Simulation summary

With r2SCAN meta-GGA, we obtain for the Ni-Cu compound NiCu6 (R-3m) an E_above_hull of 50 meV per atom, an atomisation energy per atom of 3.95 eV/atom, a DOS at EF of 0.36 per eV per atom, a bare Sommerfeld coefficient of 5.95 mJ/(mol K²) and a ρ of 9.24 g cm⁻³.
Calculations on the La-Zn-Ga compound LaZn3Ga4 (P4/mmm) with r2SCAN meta-GGA yield an E_above_hull of 22 meV per atom, an atomisation energy per atom of 2.82 eV/atom, a DOS at EF of 0.18 per eV per atom, a bare Sommerfeld coefficient of 3.28 mJ/(mol K²) and a ρ of 6.80 g cm⁻³.
Calculations on the Sc-Zr-Rh compound Sc4ZrRh (P4/mmm) with r2SCAN meta-GGA yield an E_above_hull of 80 meV per atom, an atomisation energy per atom of 4.85 eV/atom, a DOS at EF of 0.99 per eV per atom, a bare Sommerfeld coefficient of 13.98 mJ/(mol K²) and a ρ of 4.74 g cm⁻³.
Calculations on Ni2Cu3 (R-3m) with r2SCAN meta-GGA yield an E_above_hull of 25 meV per atom, an atomisation energy per atom of 4.17 eV/atom, a DOS at EF of 0.85 per eV per atom, a bare Sommerfeld coefficient of 10.00 mJ/(mol K²) and a ρ of 9.27 g cm⁻³.
With r2SCAN meta-GGA, we obtain for the Y-Ru compound YRu2 (Fd-3m) an E_above_hull of 27 meV per atom, an atomisation energy per atom of 5.86 eV/atom, a DOS at EF of 0.86 per eV per atom, a bare Sommerfeld coefficient of 6.09 mJ/(mol K²) and a ρ of 9.12 g cm⁻³.
Calculations on the Ta-Fe-Co compound Ta2Fe3Co (R-3m) with r2SCAN meta-GGA yield an E_above_hull of 55 meV per atom, an atomisation energy per atom of 5.85 eV/atom, a DOS at EF of 0.66 per eV per atom, a bare Sommerfeld coefficient of 9.36 mJ/(mol K²), a ρ of 12.39 g cm⁻³ and a SOC-corrected formation energy of -0.086 eV/atom.
With r2SCAN+rVV10, we obtain for ZrAs2Se (P4mm) an E_above_hull of 127 meV per atom, an atomisation energy per atom of 4.55 eV/atom, a DOS at EF of 0.16 per eV per atom, a bare Sommerfeld coefficient of 1.52 mJ/(mol K²) and a ρ of 5.85 g cm⁻³.
Calculations on the Ca-Rh-Au compound Ca8Rh3Au2 (Cmmm) with r2SCAN meta-GGA yield an E_above_hull of 57 meV per atom, an atomisation energy per atom of 3.53 eV/atom, a DOS at EF of 0.31 per eV per atom, a bare Sommerfeld coefficient of 9.6 mJ/(mol K²), a ρ of 4.95 g cm⁻³ and a SOC-corrected formation energy of -0.464 eV/atom.
Calculations on cobalt silicide (CoSi) (C2/m) with r2SCAN meta-GGA yield an E_above_hull of 90 meV per atom, an atomisation energy per atom of 5.09 eV/atom, a DOS at EF of 0.36 per eV per atom, a bare Sommerfeld coefficient of 1.70 mJ/(mol K²) and a ρ of 6.82 g cm⁻³. Experiment gives CoSi (P213) a Sommerfeld coefficient of 1 mJ/(mol K²) (at a low temperature, from the heat capacity, on a single crystal) and a density of 6.56 g/cm³ (300 K).
With r2SCAN meta-GGA, we obtain for LaCeOs2P2O2 (P4mm) an E_above_hull of 0.0 meV per atom, an atomisation energy per atom of 6.66 eV/atom, a DOS at EF of 0.54 per eV per atom, a bare Sommerfeld coefficient of 10.16 mJ/(mol K²), a ρ of 9.23 g cm⁻³ and a SOC-corrected formation energy of -2.066 eV/atom.
Calculations on the Sc-Mn-Ir compound Sc2Mn3Ir (C2/m) with r2SCAN meta-GGA yield an E_above_hull of 0.0 meV per atom, an atomisation energy per atom of 4.62 eV/atom, a DOS at EF of 0.74 per eV per atom, a bare Sommerfeld coefficient of 10.44 mJ/(mol K²), a ρ of 7.59 g cm⁻³ and a SOC-corrected formation energy of -0.475 eV/atom.
Calculations on the Ca-Pd-Pt-In compound CaPdPtIn (F-43m) with r2SCAN meta-GGA yield an E_above_hull of 116 meV per atom, an atomisation energy per atom of 4.30 eV/atom, a DOS at EF of 0.44 per eV per atom, a bare Sommerfeld coefficient of 4.12 mJ/(mol K²), a ρ of 10.01 g cm⁻³ and a SOC-corrected formation energy of -0.707 eV/atom.
With r2SCAN meta-GGA, we obtain for MnCo (Cmmm) an E_above_hull of 81 meV per atom, an atomisation energy per atom of 4.09 eV/atom, a DOS at EF of 0.71 per eV per atom, a bare Sommerfeld coefficient of 3.34 mJ/(mol K²) and a ρ of 7.98 g cm⁻³.
With r2SCAN meta-GGA, we obtain for V5W5Si6 (Amm2) an E_above_hull of 0.0 meV per atom, an atomisation energy per atom of 6.15 eV/atom, a DOS at EF of 0.66 per eV per atom, a bare Sommerfeld coefficient of 24.8 mJ/(mol K²), a ρ of 10.37 g cm⁻³ and a SOC-corrected formation energy of -0.437 eV/atom.
Calculations on La3SbS2 (Immm) with r2SCAN+rVV10 yield an E_above_hull of 57 meV per atom, an atomisation energy per atom of 5.70 eV/atom, a DOS at EF of 0.47 per eV per atom, a bare Sommerfeld coefficient of 6.66 mJ/(mol K²), a ρ of 5.87 g cm⁻³ and a SOC-corrected formation energy of -2.095 eV/atom.
Calculations on terbium cobalt germanide (TbCoGe) (Pnma) with r2SCAN meta-GGA yield an E_above_hull of 25 meV per atom, a DOS at EF of 0.81 per eV per atom, a bare Sommerfeld coefficient of 5.73 mJ/(mol K²), a ρ of 9.03 g cm⁻³ and a net magnetisation without the 4f contribution of 0.00 μB per formula unit.